Researchers measured C7H7OS (P-1, 32 atoms per cell, 298 K, diffraction) and found that its volume of the conventional unit cell is 333.9 Å³.

When ZnC4O4N18H12 (P21/c, 78 atoms per cell, 293 K, diffraction) is measured, the volume of the conventional unit cell is 746.5 Å³.

Researchers measured KSn4P3O12 (R3c, hexagonal axes, Z = 6, 293 K, diffraction) and found that its volume of the conventional unit cell is 2008 Å³.

When CuCrS2 (layered rhombohedral R3m, R3m, hexagonal axes, 12 atoms per cell, powder XRD) is measured, the volume of the conventional unit cell is 195.9 Å³.

Researchers measured ZnS (sphalerite 3C, F-43m, 8 atoms per cell, cubic cell) and found that its volume of the conventional unit cell is 157.5 Å³.

When ZnH8N4Cl2 (C2/m, 30 atoms per cell, diffraction) is measured, the volume of the conventional unit cell is 283.3 Å³.

Researchers measured Au2Pb (orthorhombic distorted Laves phase, Pbcn, Z = 8, 6.76 K, Pbcn setting, synchrotron powder X-ray diffraction) and found that its volume of the conventional unit cell is 493.4 Å³.

Researchers measured GdAlO3 ((1,0)-type, P63/mmc, 10 atoms per cell) and found that its volume of the conventional unit cell is 126.6 Å³.

Researchers measured CeC2 (I4/mmm, 6 atoms per cell) and found that its volume of the conventional unit cell is 97.57 Å³.

Researchers measured HoMn2 (C15 Cu2Mg type, Fd-3m, 24 atoms per cell) and found that its volume of the conventional unit cell is 423.1 Å³.

Researchers measured Rb8Ga5H15 (Fd-3, 224 atoms per cell, 298 K, diffraction) and found that its volume of the conventional unit cell is 4710 Å³.

Researchers measured PrB4 (tetragonal, P4/mbm, Z = 4) and found that its volume of the conventional unit cell is 215.5 Å³.